Simulation summary

orthorhombic CsLi₂BS₃ (Pnma) was studied in r2SCAN meta-GGA, where its C11 equals 32.0 GPa, its C12 equals 14.3 GPa, its C13 equals 23.1 GPa, its C22 equals 38.4 GPa, its C23 equals 13.7 GPa and its C33 equals 45.9 GPa.
orthorhombic RbGd₂F₇ (rubidium gadolinium fluoride) (Cmmm) was studied in r2SCAN meta-GGA, where its C44 equals 3.3 GPa, its C55 equals 9.9 GPa and its C66 equals 19.1 GPa.
Within HSE06 hybrid DFT, a V_O center in monoclinic C₆H₃Cl₂OTl (P2₁/c) is found to have a (+/0) donor level above the valence band of 0.20 eV, a (+/0) donor level below the conduction band of 3.59 eV, a (0/-) acceptor level above the valence band of 3.42 eV and a (0/-) acceptor level below the conduction band of 0.37 eV.
Sc3Ir2Ag3 (P-62m) was studied in DFT (PBEsol), where its average volume per atom equals 17.8 Å3/atom.
hexagonal CoNi₅ intermetallic (P6̄m2) was studied in r2SCAN meta-GGA, where its n(Co 3d) per atom summed over filled states equals 7.7, its occupied Co 3d band centre relative to EF equals -3.10 eV, its n(Ni 3d) per atom summed over filled states equals 8.8 and its occupied Ni 3d band centre relative to EF equals -2.40 eV.
hexagonal Er₂RhSi₃ (erbium rhodium silicide) (P6₃/mmc) was studied in r2SCAN meta-GGA, where its average QTAIM atomic volume of Er equals 15.4 Å^3, its average QTAIM atomic volume of Rh equals 22.6 Å^3 and its average QTAIM atomic volume of Si equals 19.1 Å^3.
Within r2SCAN meta-GGA, Hf3Si2 (P4/mbm) (at 600 K) is found to have a frequency at 50% cumulative lattice thermal conductivity of 80 1/cm and a frequency at 90% cumulative lattice thermal conductivity of 121 1/cm.
Antimony-121 Mössbauer spectra of monoclinic Sr₂AgSb₂ (strontium silver antimonide) (C2/m) was studied in r2SCAN+rVV10, where its site-averaged isomer shift δIS (rel. to InSb) equals 1.07 mm/s.
Within r2SCAN+rVV10, NaAuThTe3 (Cmcm) is found to have an n-type DOS effective mass of 0.83 m₀, an effective density of states in the conduction band at 300 K of 1.9e+19 cm^-3, a splitting between the lowest and second-lowest conduction bands of 0.00 eV, a mh* of 0.58 m₀, a DOS effective mass m*_DOS (holes) of 1.9 m₀ and a Nv at 300 K of 6.7e+19 cm^-3.
Within HSE06 hybrid DFT, the Si_Ga-Li_Ga associate in wurtzite GaN (P6₃mc) is found to have a (+/0) donor level above the valence band of 0.22 eV, a (+/0) donor level below the conduction band of 2.98 eV, a (0/-) acceptor level above the valence band of 0.80 eV and a (0/-) acceptor level below the conduction band of 2.40 eV.
Within r2SCAN with spin–orbit coupling, hexagonal CrNiAs (chromium nickel arsenide) (P6̄2m) is found to have an orbital contribution to the Ni magnetic moment with spins oriented along the c axis of 0.012 μB.
CsNaS (R-3m) was studied in PET-OMAD-S (machine-learned potential), where its wavenumber of the lowest-lying optical phonon at the Brillouin zone centre (negative if imaginary) equals 45.12 1/cm.
Within HSE06 with spin–orbit coupling, holes in orthorhombic BiNbO₄ (bismuth niobium oxide) (Cmc2₁) is found to have a Seebeck coefficient S at T = 300 K and doping concentration 1e+18 cm⁻³ of 695 μV/K, a Seebeck coefficient S at T = 300 K and doping concentration 1e+19 cm⁻³ of 498 μV/K, a Seebeck coefficient S at T = 300 K and doping concentration 1e+20 cm⁻³ of 304 μV/K and a Seebeck coefficient S at T = 300 K and doping concentration 1e+21 cm⁻³ of 151 μV/K.
Within r2SCAN+rVV10, the silver(111)/hafnium silicate (100) interface (remark: this method failed a lab check: a work of adhesion's change between two substrates) is found to have a work of separation W_sep of 0.67 J m-2, a work of adhesion (limited to the metal's work of cohesion) of 0.67 J m-2 and a Young–Dupré contact angle of 117 °.
trigonal As₂Po (P3̄m1) was studied in r2SCAN+rVV10, where its ΔEf equals 0.10 eV atom⁻¹.
tetragonal AgCuAl intermetallic (I4mm) was studied in r2SCAN meta-GGA, where its density of states within about 0.2 eV of the Fermi energy equals 0.213 states/eV per atom and its average Fermi velocity equals 11.49 10⁵ m/s.
Within HSE06 hybrid DFT, the (101) facet of tetragonal SmMg₂H₇ (samarium magnesium hydride) (P4₁2₁2) (terminated by H (out of Mg₂H₃), with MgH (out of Mg₂H₃), Mg, half a plane of H and H beneath, from the bulk band edges) (remark: 4f levels left out) is found to have a surface EA of 2.00 eV.
Within HSE06 hybrid DFT, monoclinic C₆H₄N₂O (P2₁/c) is found to have a calculated VBM–CBM gap of 3.38 eV.
Within PET-MAD-S 1.6 (machine-learned potential), Sn5PbC4Ge2 (P1) is found to have a bulk modulus of 88 GPa.
rhombohedral AgBiIn₄S₈ (silver bismuth indium sulfide) (R3m) was studied in r2SCAN meta-GGA, where its phonon free energy Fph(50 K) equals 32 meV per atom, its phonon free energy Fph(100 K) equals 27 meV per atom, its phonon free energy Fph(200 K) equals 6 meV per atom, its phonon free energy Fph(298 K) equals -25 meV per atom, its phonon free energy Fph(600 K) equals -163 meV per atom and its phonon free energy Fph(1000 K) equals -405 meV per atom.
Within SCAN0, orthorhombic Rb₃SbO₄ (Imm2) (on the lattice of Cs3SbO4) is found to have a calculated VBM–CBM gap of 4.89 eV.
Within DD-PBE0, wurtz-stannite Ag₂CdSiS₄ (-1.2% biaxial strain in the (010) plane) is found to have a calculated minimum vertical band gap of 2.359 eV. In the lab, unstrained Ag2CdSiS4 (Pmn21) shows a band gap of 2.56 eV (powder, diffuse reflectance).
Within r2SCAN meta-GGA, tetragonal V₄FeRh intermetallic (P4/mmm) is found to have an ε′(633 nm) of 2.6 and an imaginary part of the dielectric constant at a wavelength of 633 nm of 32.
monoclinic BaMo₂O₄(PO₄)₂ (P2₁/c) was studied in r2SCAN meta-GGA, where its P–O nearest-neighbor distance equals 1.53 angstrom, its Mo–O nearest-neighbor distance equals 1.70 angstrom and its Ba–O nearest-neighbor distance equals 2.70 angstrom.
Within r2SCAN meta-GGA, the (100) facet of triclinic Ag₂Cr₂O₇ (silver chromium oxide) (P1̄) (O-terminated, with O and O beneath) is found to have a vertical relaxation of surface oxygen (negative towards the centre of the slab) of 0.00 angstrom.
triclinic SrMn₂(PO₄)₂ (P1̄) was studied in r2SCAN+U, where its hull distance equals 0.0 meV per atom and its ρ equals 3.74 g/cm3.
Within r2SCAN meta-GGA, orthorhombic La₃Ag₂Ga₃ intermetallic (Cmcm) is found to have a La 5d partial density of states at the Fermi level per eV per La atom of 0.83, a La 4f partial density of states at the Fermi level per eV per La atom of 0.11, an Ag 4d partial density of states at the Fermi level per eV per Ag atom of 0.075, a Ga 4s partial density of states at the Fermi level per eV per Ga atom of 0.019 and a Ga 4p partial density of states at the Fermi level per eV per Ga atom of 0.72.
Within r2SCAN+rVV10, tetragonal Ag₂CdSnS₄ (silver cadmium tin sulfide) (I4̄2m) (at 300 K) is found to have a lattice component of thermal conductivity (κl) of 0.56 W/m·K, a phonon thermal conductivity of the isotopically pure crystal of 0.57 W/m·K, a lattice thermal conductivity at a crystallite size of 100 nm of 0.52 W/m·K, a phonon thermal diffusivity Dph of 0.35 mm²/s, a CV per unit volume of 1.59 MJ/(m³ K) and a Cv-weighted anharmonic phonon linewidth as % of frequency of 6.4.
monoclinic K₃La₂YSe₆ (potassium lanthanum yttrium selenide) (C2/m) was studied in r2SCAN+rVV10, where its n-type DOS effective mass equals 1.5 m₀, its effective density of states in the conduction band at 300 K equals 4.4e+19 cm^-3, its splitting between the lowest and second-lowest conduction bands equals 0.24 eV, its mh* equals 1.0 m₀, its DOS effective mass m*_DOS (holes) equals 1.8 m₀ and its Nv at 300 K equals 5.9e+19 cm^-3.
Within r2SCAN+rVV10, triclinic AuSnPSe₃ (P1̄) is found to have an electric field gradient Vzz at Sn of -12.3 ×10²¹ V/m², a (Vxx − Vyy)/Vzz at the Sn site of 0.40, an electric field gradient Vzz at P of -8.42 ×10²¹ V/m² and a (Vxx − Vyy)/Vzz at the P site of 0.12.
NiAs-type FeSb (P63/mmc) was studied in r2SCAN meta-GGA, where its net magnetization equals 0.00 μ_B/atom.
Within r2SCAN meta-GGA, CaAu(SeO3)2 (C2/c) is found to have a C46 of -5.8 GPa.